MnCoSi (Pnma, at 4.2 K, by neutron diffraction, for Mn) | measured | ordered moment 2.6 μB